Calculated properties

r2SCAN+rVV10 run on Zr₅Te₄ (100) [I4/m]/PbTiO₃ (100) [P4mm] interface (remark: this method failed a lab check: work of separation) finished: separation work = 0.459 J/m²
r2SCAN + spin-orbit coupling run on K2PdS2 (Immm), electrons (remark: The undoped crystal's own electrons and holes change the coefficient by 10 μV/K or more up to 10¹⁸ per cm³ at 900 K, and the second set's often at heavier doping and lower temperature too. Those values hang on the gap, and on giving electrons and holes the same relaxation time. r2SCAN usually makes a gap too narrow. HSE06 gives these bands a gap of 2.24 eV) finished: maximum PF/τ at 300 K = 25 ×10¹⁰ W/(m K² s), maximum PF/τ at 600 K = 49 ×10¹⁰ W/(m K² s), maximum PF/τ at 900 K = 69 ×10¹⁰ W/(m K² s)
hybrid DFT (HSE06) run on zinc-blende GaAs (F-43m), S on As's site next to Se on As's site (remark: the host may rearrange around S_As–Se_As(0); shallow levels aren't counted) finished: lowest stable charge state = 0 e
DFT (r2SCAN) run on MgBeSi₂P₄ (I-4) finished: G = 51.6 GPa, elastic modulus = 130 GPa, Poisson's ratio = 0.25, density = 2.36 g/cm3, bulk modulus of elasticity = 88.0 GPa, AU = 0.43
hybrid DFT (HSE06) run on Cu₃CdNi₄V₁₆O₄₈ (C2) finished: calculated Eg = 3.44 eV
DFT (r2SCAN) run on (001) chalcopyrite zinc silicon arsenide surface, terminated by a half layer of As over ZnSi finished: surface energy σ = 1.03 J/m²
hybrid DFT (HSE06) run on TaHfMoRh (P4mm) finished: minimum optical phonon frequency ω_min at the Γ point (imaginary modes negative) = 62.49 1/cm
DFT (r2SCAN) run on ZrTa5Ru6 (P2/m) finished: ρλ figure of merit along the worst transport axis = 17.8 ×10⁻¹⁶ Ω m²
r2SCAN with HSE06 band edges run on Li8Ta2O9 (P-1), Mg on Li's site, site 2i at 0.29 0.63 0.05 (remark: further charges may be stable) finished: (0/1+) charge transition level above the VBM = 4.77 eV, (0/1+) charge transition level below the CBM = 0.79 eV
B3LYP run on GeO2 (Pn-3m) finished: ε∞ = 3.64, frequency of the lowest Γ-point optical mode = 125 1/cm, highest optical phonon frequency for q → 0 including the nonanalytic term = 1010 1/cm; vs measured: GeO2 (P42/mnm): electronic permittivity 4.1 (in the basal plane)
DFT (r2SCAN) run on HfSiCSn (R3m), lattice fixed to that of GeSiCSn (remark: without LO-TO splitting) finished: top zone-centre optical mode = 734 1/cm
DFT (r2SCAN) run on CdY₂Ag (P4/mmm), under biaxial strain of -2.4% in the (001) plane finished: minimum optical phonon frequency ω_min at the Γ point (imaginary modes negative) = 86.36 1/cm
DFT-PBEsol run on NaCd₂InSe₄ (I-42m) finished: volume per atom = 29.1 Å3/atom
DFT (r2SCAN) run on anatase hafnium dioxide, ε_[001] = +2%, uniaxial finished: average strain perpendicular to the loading direction = -0.615 %
r2SCAN+rVV10 run on HgCdSe2 (R3m) finished: pressure derivative of the highest mode frequency = 5.7 cm-1/GPa, Grüneisen parameter of the highest-frequency mode = 1.66, lowest Grüneisen parameter among modes from 50 cm-1 upward = 0.9, B = 54 GPa
DFT (r2SCAN) run on CuHgZnGaTe₄ (I-4) finished: formation enthalpy = -0.35 eV per atom
r2SCAN+rVV10 shifted to the HSE06 gap run on C₁₈H₁₂Br₂O₂ (P2₁) finished: n∞ = 2.01, ε∞ = 4.03, refractive index at 589 nm = 2.20, birefringence in the long-wavelength limit = 0.551, optical birefringence at 589 nm = 0.783, constringence = 4.4
r2SCAN with HSE06 band edges run on Sr₃Mg₂Cu₂As₄ (P-3m1), Hᵢ, at the allowed chemical potentials that minimize its formation energy finished: formation energy with the Fermi level at midgap = 0.72 eV
DFT (r2SCAN) run on MoRhIr₄ (Cmmm) finished: lightness in the CIE L*a*b* color space = 88, a* (CIELAB colour) = 0.00, CIELAB b* (+ yellow, − blue) = 1, C*ab = 1
hybrid DFT (HSE06) run on TiC(111)/4H-SiC(0001) interface with O substituted for C, incorporated dose: 3.05x10^14 at/cm2 (remark: the cell has a built-in field; a lone dopant may differ; an idealized interface; the same calculation in r2SCAN failed its lab check on Si and Ge) finished: Schottky barrier height for electrons = 1.16 eV, hole Schottky barrier height = 1.98 eV
DFT-PBEsol run on Ta2CrB2 (P4/mbm), (211) surface, no spin finished: surface energy σ = 3.85 J/m²
r2SCAN + spin-orbit coupling run on FeNbTe₂ (P2₁/c) finished: μ_orb of Fe (spins ∥ b) = 0.078 μB
DFT (r2SCAN) run on YScF₆ (Fm-3m) finished: vibrational Helmholtz free energy at 50 K = 46 meV atom⁻¹, vibrational Helmholtz free energy at 100 K = 43 meV atom⁻¹, vibrational Helmholtz free energy at 200 K = 28 meV atom⁻¹, vibrational Helmholtz free energy at 298 K = 3 meV atom⁻¹, vibrational Helmholtz free energy at 600 K = -113 meV atom⁻¹, vibrational Helmholtz free energy at 1000 K = -324 meV atom⁻¹
DFT (r2SCAN) run on Sm3NiSi2 (Pnma) finished: electric field gradient (EFG) Vzz at nickel nuclei = 7.91 ×10²¹ V/m², (Vxx − Vyy)/Vzz at the Ni site = 0.46, absolute value of eQV_zz/h at the nickel nucleus = 31.0 MHz, position of the highest-frequency peak in the nickel NQR spectrum = 16.0 MHz
DFT (r2SCAN) run on SrPbCdO₂Cl₂ (Cm) finished: Bader partial charge averaged over Sr sites = 1.63 e, Bader partial charge averaged over Pb sites = 1.30 e, Bader partial charge averaged over Cd sites = 1.20 e, Bader partial charge averaged over O sites = -1.28 e, Bader partial charge averaged over Cl sites = -0.79 e
hybrid DFT (HSE06) run on (103) Ba₂Mn₂OSe₂F₂ surface (I4/mmm), terminated by a half layer of MnO over Se, from the bulk band edges finished: surface electron affinity = 1.84 eV
MACE-MPA-0 (machine-learned potential) run on strontium metaborate (SrB₂O₄) (Cccm) finished: formation enthalpy = -2.78 eV per atom
DFT (r2SCAN) run on neodymium aluminum borate (NdAl₃(BO₃)₄) (R32) finished: vibrational Helmholtz free energy at 50 K = 108 meV atom⁻¹, vibrational Helmholtz free energy at 100 K = 107 meV atom⁻¹, vibrational Helmholtz free energy at 200 K = 103 meV atom⁻¹, vibrational Helmholtz free energy at 298 K = 93 meV atom⁻¹, vibrational Helmholtz free energy at 600 K = 35 meV atom⁻¹, vibrational Helmholtz free energy at 1000 K = -91 meV atom⁻¹
r2SCAN+U run on inverse spinel nickel gallate (P4₁22), for T = 300 K finished: median free path of the heat carriers = 340 nm, median speed of heat-carrying phonons = 4.1 km/s, median phonon lifetime (heat-carrying modes) = 57 ps
HSE06 + spin-orbit coupling run on La2ZnSnS5 (Cmc21) finished: electrical conductivity per relaxation time σ/τ of the undoped material at 600 K = 0.00014 ×10¹⁸ per Ω m s, electrical conductivity per relaxation time σ/τ of the undoped material at 900 K = 0.0088 ×10¹⁸ per Ω m s
DFT (r2SCAN) run on Y₃RhPt₂Zn₂Sn (Amm2) finished: electric field gradient (EFG) Vzz at rhodium nuclei = -4.77 ×10²¹ V/m², (Vxx − Vyy)/Vzz at the Rh site = 0.53, electric field gradient (EFG) Vzz at zinc nuclei = 1.73 ×10²¹ V/m², (Vxx − Vyy)/Vzz at the Zn site = 0.62, absolute value of eQV_zz/h at the zinc nucleus = 5.10 MHz, position of the highest-frequency peak in the zinc NQR spectrum = 1.44 MHz
HSE06 + spin-orbit coupling run on InAlAs (In fraction 0.5)/InAlAs (In fraction 0.6875) heterojunction, pseudomorphic on InP(001) finished: conduction band offset of In₀.₆₈₇₅Al₀.₃₁₂₅As with respect to In₀.₅Al₀.₅As = -0.258 eV, valence band offset of In₀.₅Al₀.₅As with respect to In₀.₆₈₇₅Al₀.₃₁₂₅As = -0.168 eV, calculated band gap of In₀.₅Al₀.₅As = 1.429 eV, calculated band gap of In₀.₆₈₇₅Al₀.₃₁₂₅As = 1.003 eV